Formula, Space group, Case, experiment, Method, Remark, Result
PoO₂, "P3̄m1, #164", -, "PoO2 (Fm-3m): formation enthalpy = -60 kcal/mol, or -0.867 eV/atom (298 K)", r²SCAN+D4, -, E_form -0.78 eV per atom
B1 MgS, -, -, -, DFT (PBEsol), -, me* 0.34 m_e
BaAlSiBi, I4/mmm, -, -, DFT (r2SCAN), -, net magnetization 0.00 Bohr magnetons per atom
Al₂S₃, "R3̄c, #167", "Se_{S} center, site fraction 1/18", undoped Al2S3 (P61): band gap = 4.1 eV, DFT (PBE), -, calculated widest band gap in the vicinity of the Fermi level 2.314 eV; calculated ε(lowest unoccupied) − ε(highest occupied) 2.314 eV
B2NP, P3m1, -, -, PET-OMAD-S (machine-learned potential), -, bulk modulus B 216 GPa
tetradymite-type Sb₂Te₂Se, -, -, -, r²SCAN with spin-orbit coupling, -, "signed inversion gap at the r2SCAN level (positive if normal, negative if inverted) -0.07 eV"
rock salt ScN, -, +0.75% biaxial strain parallel to (001), unstrained ScN (Fm-3m): band gap = 0.9 eV, DFT (PBEsol), -, calculated band gap Eg 0.00 eV
CdMgAs, "F4̄3m, #216", "wavelength: 800, thickness: 10", -, DFT (PBEsol), -, metric chroma (C*) 20; flat-surface solar absorptance 45 %; luminous transmittance in daylight (10 nm film) 41 %; width of the hyperbolic energy window 0.00 eV; polarization-dependent reflectance difference (800 nm) 0 points
SnTl₂O₃, "Cmcm, #63", -, -, hybrid DFT (HSE06), -, calculated band gap Eg 1.80 eV
TiMo2, P-3m1, -, -, DFT (PBEsol), -, bulk modulus B 216 GPa
TmMgAg2Zn2, C2221, -, -, DFT (r2SCAN), -, E_form -0.26 eV per atom
VBaLiO₄, "Cc, #9", -, -, hybrid DFT (HSE06), -, calculated direct band gap 5.65 eV
AlNbTiC, "P6̄m2, #187", -, -, SevenNet-l3i5 (machine-learned potential), -, volume 14.4 Å3/atom
cubic BiK₃, -, -, -, DFT (PBEsol), -, lowest zone-center optical phonon frequency (negative if imaginary) 55.31 1/cm
Ca₃GeN, "Pm3̄m, #221", -, -, DFT (PBEsol), -, electron-phonon coupling parameter 0.422; electronic mean free path ℓ at 300 K 3.517 nm
Ti2GaC MAX phase, P63/mmc, -, -, DFT (r2SCAN), -, r2SCAN electron-phonon resistivity at 300 K in the lowest-resistivity direction 10.79 μΩ·cm; resistivity ratio of the least conductive to the most conductive direction at the r2SCAN level 4.92; phonon-limited resistivity at 77 K from the Ziman formula (r2SCAN) 1.55 μΩ·cm; temperature coefficient of the phonon-limited resistivity at 300 K in r2SCAN 0.419 % per K; r2SCAN Drude scattering time τ at 300 K 22.3 fs; r2SCAN plasma frequency 3.87 eV
Cs3Tl5, P4/mmm, -, -, r²SCAN+rVV10, -, density 6.62 g/cm^3; energy above the convex hull of competing phases 71 meV atom⁻¹; cohesive energy of the solid 1.89 eV per atom; N(EF) 0.31 per eV per atom
VLi₂O₂N, "Cmcm, #63", -, -, r²SCAN+rVV10, -, volume 11.0 Å3/atom
MoWS₄, -, ultrathin sheet, -, HSEsol, -, calculated band gap Eg 2.41 eV
wurtzite AlN, P63mc, -, "density = 3.25 g/cm³ (ceramic), cohesive energy = 5.81 eV per atom (wurtzite)", DFT (PBE), -, density 3.20 g/cm^3; energy above the convex hull of competing phases -1369 meV atom⁻¹; cohesive energy of the solid 5.73 eV per atom
SnAl₂, "Fm3̄m, #225", -, -, DFT (PBE), -, lowest zone-center optical phonon frequency (negative if imaginary) 164.7 1/cm
Zn₂MgP₂, "P4₂/nmc, #137", -, -, LAK, -, volume 19.8 Å3/atom
PdAuZnGa, P4/nmm, -, -, DFT (r2SCAN), -, net magnetization 0.00 Bohr magnetons per atom
cubic ZnSe, -, -, electron mass = 0.14 m_e (zincblende), DFT-LDA, -, me* 0.09 m_e
wurtzite InAs, "P6₃mc, #186", -, "InAs (wurtzite, P63mc): band gap = 0.48 eV (nanostructure, 10 K, polarized photocurrent spectroscopy)", B3LYP, "doubtful: the run may have ended in a false, metastable or unconverged electronic or spin state", calculated band gap Eg 0.00 eV
Rb₂TaO₄H, "P1, #1", -, -, DFT (r2SCAN), -, density 5.76 g/cm^3; cohesive energy of the solid 5.20 eV per atom
NaLaCdO3, Imm2, -, -, hybrid DFT (HSE06), -, calculated direct band gap 3.67 eV; density 6.10 g/cm^3; energy above the convex hull of competing phases 29 meV atom⁻¹
Li₃BO₃, "R3c, #161", -, -, hybrid DFT (HSE06), -, calculated band gap Eg 6.57 eV
Zr3TlN, Pm-3m, -, -, r²SCAN+rVV10, -, volume 18.2 Å3/atom
zinc blende CdS, "F4̄3m, #216", at a pressure of 8 GPa, CdS (F-43m) at ambient pressure: volume = 24.81 Å³/atom (diffraction), SevenNet-l3i5 (machine-learned potential), -, volume 23.4 Å3/atom
Ni₂Sc₂B₃C₂, "I4/mmm, #139", -, -, DFT (r2SCAN), -, density 4.64 g/cm^3; cohesive energy of the solid 6.28 eV per atom; N(EF) 0.25 per eV per atom
KHTeO₃, "P1, #1", -, -, r²SCAN+rVV10, -, volume 16.2 Å3/atom